Calculated properties

formula & space group & theory & volume [Å³/atom] & measured \\
\hline
potassium hexachlorotantalate(IV) & Fm$\bar{3}$m, No. 225 & r2SCAN+rVV10 & 26.1 & volume = 27.72 Å³/atom (293 K, diffraction) \\